Computed values

We ran r²SCAN+SOC on MgVN2 (P6_3/mmc) and found that its density of states N(E) averaged over approximately EF ± 0.2 eV is 0.180 states/eV per atom, its largest single-site spin moment (m_max) is 0.921 μB and its highest atom-resolved orbital moment mL in absolute value is 0.005 μB.
We ran r2SCAN on Ni3Fe (Pmmn) (-1% equibiaxial strain in (001)) and found that its density of states N(E) averaged over approximately EF ± 0.2 eV is 0.660 states/eV per atom, its spin polarization ratio near the Fermi energy is -62.12 % and its largest single-site spin moment (m_max) is 3.057 μB. In the lab, unstrained Ni3Fe (Pm-3m) shows an ordered moment of 2.75 μB (for Fe, neutron diffraction).
When an isolated sheet of Ta2NiS4 (P-3m1) (thickness of 2 layers) is calculated with rVV10, the density of states N(E) averaged over approximately EF ± 0.2 eV is 0.535 states/eV per atom, the spin polarization ratio near the Fermi energy is 27.55 %, the largest single-site spin moment (m_max) is 0.426 μB, the magnetocrystalline anisotropy energy E_MCA (positive favors an easy axis) is -0.031 meV per atom and the mL (most magnetic element) is 0.042 μB.
We ran r2SCAN on the (110) surface of Cr8Ru (I4/mmm) (12.1 Å film) and found that its density of states N(E) averaged over approximately EF ± 0.2 eV is 1.059 states/eV per atom.
We ran r2SCAN on PdZrF6 (I4/m) (fixed CuZrF6 cell) and found that its density of states N(E) averaged over approximately EF ± 0.2 eV is 0.787 states/eV per atom.
We ran PBEsol on TaNi5 (F-43m) and found that its density of states N(E) averaged over approximately EF ± 0.2 eV is 0.741 states/eV per atom.
When TiCu2 (P6/mmm) (fixed TiAg2 cell) is calculated with r2SCAN, the density of states N(E) averaged over approximately EF ± 0.2 eV is 0.919 states/eV per atom and the average Fermi velocity is 3.497 10⁵ m/s.
We ran HSE06 on Pd2InCu3 (P4/mmm) and found that its density of states N(E) averaged over approximately EF ± 0.2 eV is 0.209 states/eV per atom.
When ZnTiH6 (R-3m) is calculated with LDA, the density of states N(E) averaged over approximately EF ± 0.2 eV is 0.338 states/eV per atom.
When HfPbSe3Te (P3m1) is calculated with LDA, the density of states N(E) averaged over approximately EF ± 0.2 eV is 0.277 states/eV per atom.
When Hg2SnS2Te (P3m1) is calculated with HSE06, the density of states N(E) averaged over approximately EF ± 0.2 eV is 0.202 states/eV per atom.
We ran r2SCAN on Gd3Pt2AuIn3 (P-62m) and found that its density of states N(E) averaged over approximately EF ± 0.2 eV is 0.519 states/eV per atom, its spin polarization ratio near the Fermi energy is -18.73 % and its largest single-site spin moment (m_max) is 7.124 μB.
We ran PBEsol+D3(BJ) on TeSe2 (Cmmm) and found that its density of states N(E) averaged over approximately EF ± 0.2 eV is 0.660 states/eV per atom and its average Fermi velocity is 4.315 10⁵ m/s.
We ran r2SCAN on ScNiC2 (P4/nmm) and found that its density of states N(E) averaged over approximately EF ± 0.2 eV is 0.393 states/eV per atom.
When BaBiO3 (Pm-3m) (at 16 GPa) is calculated with HSE06, the density of states N(E) averaged over approximately EF ± 0.2 eV is 0.112 states/eV per atom.
We ran r2SCAN on Ni2Cu4Al (R3m) (biaxially strained by -2.4% in the (0001) plane, cell otherwise fixed) and found that its density of states N(E) averaged over approximately EF ± 0.2 eV is 0.560 states/eV per atom.
We ran r2SCAN on Zr2VIn3 (R-3m) and found that its density of states N(E) averaged over approximately EF ± 0.2 eV is 0.546 states/eV per atom, its spin polarization ratio near the Fermi energy is 17.94 % and its largest single-site spin moment (m_max) is 2.129 μB.
We ran r²SCAN+D3(BJ)+SOC on TaNb2Mo3 (Cmmm) and found that its density of states N(E) averaged over approximately EF ± 0.2 eV is 0.644 states/eV per atom.
We ran PBEsol on FeCo2Pt4Ni (P2/m) (biaxially strained by +1% in the (100) plane, cell otherwise fixed) and found that its density of states N(E) averaged over approximately EF ± 0.2 eV is 1.160 states/eV per atom, its spin polarization ratio near the Fermi energy is -59.31 %, its largest single-site spin moment (m_max) is 2.911 μB, its strain-induced change in total energy is 4.530 meV per atom and its avg. in-plane stress (+ = tension) is 5.456 GPa.
When YPd6Zn (P4/mmm) is calculated with HSE12s, the density of states N(E) averaged over approximately EF ± 0.2 eV is 0.574 states/eV per atom.
When Sc3Ni2Zn (P4/mmm) is calculated with HSE06, the density of states N(E) averaged over approximately EF ± 0.2 eV is 0.523 states/eV per atom.
When MnFe5 (Amm2) is calculated with PBEsol, the density of states N(E) averaged over approximately EF ± 0.2 eV is 1.136 states/eV per atom and the largest single-site spin moment (m_max) is 0.436 μB.
When Ti2VNi (P4/mmm) is calculated with r2SCAN, the density of states N(E) averaged over approximately EF ± 0.2 eV is 1.085 states/eV per atom and the average Fermi velocity is 3.159 10⁵ m/s.
When Ba3IrO6 (Fm-3m) is calculated with PBEsol+SOC, the density of states N(E) averaged over approximately EF ± 0.2 eV is 0.444 states/eV per atom, the largest single-site spin moment (m_max) is 0.995 μB and the highest atom-resolved orbital moment mL in absolute value is 0.091 μB.
We ran rSCAN on ordered Sn0.25Ge0.75 (R3m) (at 1.5 GPa) and found that its density of states N(E) averaged over approximately EF ± 0.2 eV is 0.031 states/eV per atom.
When the (10-11) surface of Fe3Ge2 (R-3m) (12.5 Å film) is calculated with PBEsol, the density of states N(E) averaged over approximately EF ± 0.2 eV is 0.681 states/eV per atom, the spin polarization ratio near the Fermi energy is -17.75 % and the largest single-site spin moment (m_max) is 2.165 μB.
We ran SOGGA on MnPt7Si2 (I4/mmm) and found that its density of states N(E) averaged over approximately EF ± 0.2 eV is 0.443 states/eV per atom, its spin polarization ratio near the Fermi energy is 10.18 % and its largest single-site spin moment (m_max) is 3.757 μB.
We ran HSE12s on V3Al (Pm-3n) and found that its density of states N(E) averaged over approximately EF ± 0.2 eV is 0.658 states/eV per atom, its spin polarization ratio near the Fermi energy is -40.24 % and its largest single-site spin moment (m_max) is 0.654 μB.
When Pt2Al3 (P6_3/mmc) (at 9 GPa) is calculated with r2SCAN, the density of states N(E) averaged over approximately EF ± 0.2 eV is 0.367 states/eV per atom.
We ran LDA on BaVMnP2 (I-4m2) and found that its density of states N(E) averaged over approximately EF ± 0.2 eV is 0.666 states/eV per atom, its spin polarization ratio near the Fermi energy is -25.46 % and its largest single-site spin moment (m_max) is 1.426 μB.
We ran LDA on ordered Sn0.375Ge0.625 (P-43m) and found that its density of states N(E) averaged over approximately EF ± 0.2 eV is 0.066 states/eV per atom.
We ran PBEsol on SrCa2Zn2 (Cmmm) and found that its density of states N(E) averaged over approximately EF ± 0.2 eV is 0.911 states/eV per atom.